First-principles data

Formula  Symmetry  Method  Result  observed
V2CuAl  P4/mmm  DFT (r2SCAN)  E_hull 17 meV per atom; cohesive energy of the solid 4.44 eV atom⁻¹; D(E_F) 0.45 per eV per atom; Sommerfeld constant without mass enhancement 4.28 mJ/(mol K²); D_calc 5.92 g/cm^3  -
Sc6IrGa2  Immm  DFT (r2SCAN)  E_hull 76 meV per atom; cohesive energy of the solid 4.71 eV atom⁻¹; D(E_F) 0.50 per eV per atom; Sommerfeld constant without mass enhancement 10.62 mJ/(mol K²); D_calc 5.44 g/cm^3; heat of formation with spin-orbit effects included -0.603 eV atom⁻¹  -
NaMnRhSe3  Cmcm  DFT (r2SCAN)  E_hull 95 meV per atom; cohesive energy of the solid 3.68 eV atom⁻¹; D(E_F) 0.10 per eV per atom; Sommerfeld constant without mass enhancement 1.38 mJ/(mol K²); D_calc 5.57 g/cm^3  -
Pd3Pb2Se2  R-3m  DFT (r2SCAN)  E_hull 6 meV per atom; cohesive energy of the solid 3.74 eV atom⁻¹; D(E_F) 0.38 per eV per atom; Sommerfeld constant without mass enhancement 6.23 mJ/(mol K²); D_calc 9.73 g/cm^3; heat of formation with spin-orbit effects included -0.415 eV atom⁻¹  Pd3Pb2Se2 (phase not stated): density 10.131 g/cm³ (X-ray density)
orthorhombic CoTe2  #58  DFT (r2SCAN)  E_hull 0.0 meV per atom; cohesive energy of the solid 3.26 eV atom⁻¹; D(E_F) 0.25 per eV per atom; Sommerfeld constant without mass enhancement 1.80 mJ/(mol K²); D_calc 7.77 g/cm^3; heat of formation with spin-orbit effects included -0.160 eV atom⁻¹  cohesive energy 3.1 eV per atom (marcasite, atomization enthalpy at 298 K, emf cell), Sommerfeld coefficient 12.45 mJ/(mol K²) (below 7 K, from the heat capacity, on a single crystal), density 8 g/cm³ (marcasite, from X-ray cell), formation enthalpy -19.5 kcal/mol (measured at 603-723 K, corrected to 298 K with estimated heat capacity change, emf cell)
NaZr4S8  #166  r²SCAN+rVV10  E_hull 1 meV per atom; cohesive energy of the solid 5.62 eV atom⁻¹; D(E_F) 0.36 per eV per atom; Sommerfeld constant without mass enhancement 11.2 mJ/(mol K²); D_calc 3.51 g/cm^3  -
Ca2Ni2Al3  #12  DFT (r2SCAN)  E_hull 21 meV per atom; cohesive energy of the solid 3.92 eV atom⁻¹; D(E_F) 0.39 per eV per atom; Sommerfeld constant without mass enhancement 6.37 mJ/(mol K²); D_calc 3.53 g/cm^3  -
PdCu2Ag  #225  DFT (r2SCAN)  E_hull 64 meV per atom; cohesive energy of the solid 3.72 eV atom⁻¹; D(E_F) 0.28 per eV per atom; Sommerfeld constant without mass enhancement 2.68 mJ/(mol K²); D_calc 10.32 g/cm^3  -